Calculations on MgMoN₂ (P6₃/mmc) ((101̄0) in-plane biaxial strain of +3%) with HSE06 yield a mean atomic volume of 10.0 Å³ per atom. Experiment gives unstrained MgMoN2 (P63/mmc) a volume of 9.68 Å³/atom (298 K, diffraction).